compound; symmetry; system; method; result; measured
tetragonal ordered Ba0.5Ca0.5Te2; P4/nbm; -; r²SCAN+rVV10; "shear modulus 22 GPa; Young's modulus 55 GPa"; -
monoclinic K2LaPu3O12; C2/m; -; r²SCAN+U; "electrons per atom (filled shells, K 3p) 6.0; band centre from the valence band top (filled shells, K 3p) -12.51 eV; electrons per atom (filled shells, La 5d) 1.0; band centre from the valence band top (filled shells, La 5d) -3.19 eV; electrons per atom (filled shells, La 4f) 0.2; band centre from the valence band top (filled shells, La 4f) -1.95 eV"; -
(116)-oriented tetragonal LaCo2Ge2 surface; I4/mmm; -; r2SCAN; work function 3.77 eV; -
Ga2Te5(121) (I4/m) covered by MgBr2(0001) (P-3m1), fit 2; -; -; r²SCAN+rVV10; "work of separation 0.187 J/m²; shortest distance across 3.69 Å; interface dipole -0.109 eV"; -
SrZnSi; P63/mmc; -; r2SCAN; "field gradient Vzz (Zn) 10.9 ×10²¹ V/m²; field gradient's asymmetry (Zn) 0.00; quadrupole coupling size (Zn) 32.2 MHz; highest NQR line (Zn) 9.66 MHz; field gradient Vzz (Si) -0.24 ×10²¹ V/m²; field gradient's asymmetry (Si) 0.00"; -
(100)-oriented monoclinic NaPH2 surface; C2/c; -; r²SCAN+rVV10; surface energy 0.21 J/m²; -
tetragonal K2CuMnBr6; I4/m; -; r²SCAN+U+rVV10; "energy above hull 26 meV/atom; density 4.04 g/cm³"; -
orthorhombic HfGeO4; Cmmm; -3.6% (100) biaxial strain; LAK; volume 10.5 Å³ per atom; unstrained HfGeO4 (I41/a): volume 10.34 Å³/atom (diffraction)